First-principles data

Within GGA-PBEsol, B2 nickel monoaluminide (Pm3̄m) is found to have a bulk modulus K of 173 GPa. Measurements on NiAl (Pm-3m) find a bulk modulus of 166 GPa. Within GGA-PBE, calcite CaCO3 (R-3c) is found to have an atomic volume of 12.7 Å³/atom. As measured, it has a volume of 12.26 Å³/atom (diffraction). orthorhombic ZnMnGe (Pnma) was studied in r²SCAN, where its mass per unit volume equals 6.68 g/cm^3, its energy above the convex hull of competing phases equals 100 meV/atom, its cohesive energy (E_coh) equals 2.87 eV per atom and its DOS at the Fermi level equals 0.22 per eV per atom. Within r²SCAN, Mn2Os7C (P-6m2) is found to have an atomic volume of 12.8 Å³/atom. CNCl (Pmmn) was studied in optB86b-vdW, where its formation enthalpy equals 0.29 eV per atom. Within HSE06, LuMgF5 (Pmma) is found to have a theoretical band-gap energy of 8.00 eV. Within a learned potential, at 300 K with vibrations, on a structure that the potential relaxed and DFT didn't, cubic Pt₄CaGe₁₂ (Im3̄) is found to have a MLIP atomic volume at 300 K with phonon contributions of 18.94 Å³/atom. Rb3TaO4 (P213) was studied in HSE06, where its theoretical minimum direct band gap equals 5.27 eV. orthorhombic Ir₂CrMnO₅F₃ (Pmn2₁) was studied in r²SCAN, where its mass per unit volume equals 7.83 g/cm^3, its energy above the convex hull of competing phases equals 39 meV/atom, its cohesive energy (E_coh) equals 5.00 eV per atom and its DOS at the Fermi level equals 0.20 per eV per atom. Within r2SCAN with independent particles and LDA's gap, at 589 nm, orthorhombic ZrMg₂S₄ (Cmmm) (gap: own, wavelength: 589, thickness: 500) is found to have a refractive index at 589 nm of 2.80 and a refractive-index anisotropy at 589 nm of 0.644. rhombohedral BiAu₃K₃Sb (R3m) was studied in r2SCAN+rVV10 with independent particles and r2SCAN+rVV10's gap, at long wavelengths, where its long-wavelength birefringence in the independent-particle approximation equals 0.066 and its static refractive index in the independent-particle approximation equals 3.52. Within r2SCAN+U, monoclinic Ti₂CuO₅ (Cc) is found to have a net spin moment of 0.00 μ_B/atom. hexagonal Al₂RuHf₆ (P6̄2m) was studied in r²SCAN, where its formation enthalpy equals -0.38 eV per atom. Within HSE06, tetragonal TaSrTlO₄ (P4/nmm) is found to have a net spin moment of 0.00 μ_B/atom. Within GW (G0W0@PBE), zincblende carborundum (ε_biax = -3.6% in the (001) plane, all other strains zero) is found to have a theoretical band-gap energy of 1.98 eV. Experimentally, unstrained SiC (3C, F-43m) has a band gap of 2.2 eV (bulk). rhombohedral BaSiB₂O₆ (R3̄) (temperature: 300) was studied in Boltzmann equation in PET-MAD, on a structure that the potential relaxed and DFT didn't, where its coherence (tunnelling) conductivity normalised to total κL at 300 K (BTE, MLIP force constants) equals 9 %, its MLIP-BTE ratio of four-phonon to total scattering for heat-conducting modes at T = 300 K equals 11 % and its phonon MFP at 50% of cumulative κL at 300 K from the Boltzmann transport equation with an MLIP equals 4.9 nm. o-holmium manganite was studied in r²SCAN (remark: 4f moments left out), where its net spin moment equals 0.00 μ_B/atom. Within PW91, H-phase AlTi₂N (under 5 GPa pressure) is found to have a density of states N(E) averaged over approximately EF ± 0.2 eV of 0.460 states/eV per atom. rhombohedral TlKSe₂ (R3̄m) was studied in HSE06, where its theoretical minimum direct band gap equals 1.01 eV. rhombohedral AuSiP (R3m) was studied in HSE06, where its static dielectric constant equals 11.5. Within r²SCAN, orthorhombic Ga₇Zn₂P₉ (Imm2) is found to have a mass per unit volume of 4.12 g/cm^3, an energy above the convex hull of competing phases of 72 meV/atom, a cohesive energy (E_coh) of 3.36 eV per atom and a DOS at the Fermi level of 0.29 per eV per atom. Within r²SCAN, monoclinic niobium dioxide fluoride (Cm) is found to have a cohesive energy (E_coh) of 6.29 eV per atom. Within r²SCAN, cubic Nb₆GeAs (Pm3̄) is found to have an atomic volume of 16.9 Å³/atom. cubic B₄As₃N (P4̄3m) was studied in LDA, where its atomic volume equals 11.2 Å³/atom. orthorhombic CoWP (Pnma) (double counting: fixed, kelvin: 600) was studied in PBEsol+DMFT at 600 K with a fixed double counting, paramagnetic, where its band gap of the paramagnetic state from DMFT equals 0.0 eV, its effective mass enhancement from dynamical mean-field theory equals 1.1, its linear specific-heat coefficient γ (DMFT, per f.u.) equals 2.9 mJ/(mol K²), its DMFT long-time local moment along one axis in the paramagnetic state, maximum over sites equals 0.1 μ_B and its largest unscreened (instantaneous) local moment along one axis within DMFT equals 1.36 μ_B. rutile MnF2 (P42/mnm) (start: HSE06) was studied in spin-polarised G0W0@HSE06, where its onset of empty d states above EC in HSE06-based G0W0 equals 2.71 eV. tetragonal MoNbTi (I4mm) was studied in r²SCAN, where its formation enthalpy equals -0.05 eV per atom. orthorhombic GaInAsSb (Pmm2) (-0.75% (010) biaxial strain) was studied in PET-OMat-S (machine-learned potential), where its atomic volume equals 29.5 Å³/atom. Within r²SCAN, cubic FeWGe (F4̄3m) is found to have a bulk modulus K of 235 GPa. Within PBE0, trigonal calcium metatantalate (P3̄1m) is found to have a net spin moment of 0.00 μ_B/atom. Within r²SCAN, dolomite (calcium magnesium dicarbonate) is found to have a mass per unit volume of 2.88 g/cm^3, an energy above the convex hull of competing phases of -6 meV/atom and a cohesive energy (E_coh) of 5.93 eV per atom. Measurements on CaMg(CO3)2 (R-3) find a density of 2.86 g/cm³ (dolomite, 298 K, specific gravity). cubic Tl₃SbS₄ (I4̄3m) was studied in r2SCAN+rVV10, where its net spin moment equals 0.00 μ_B/atom.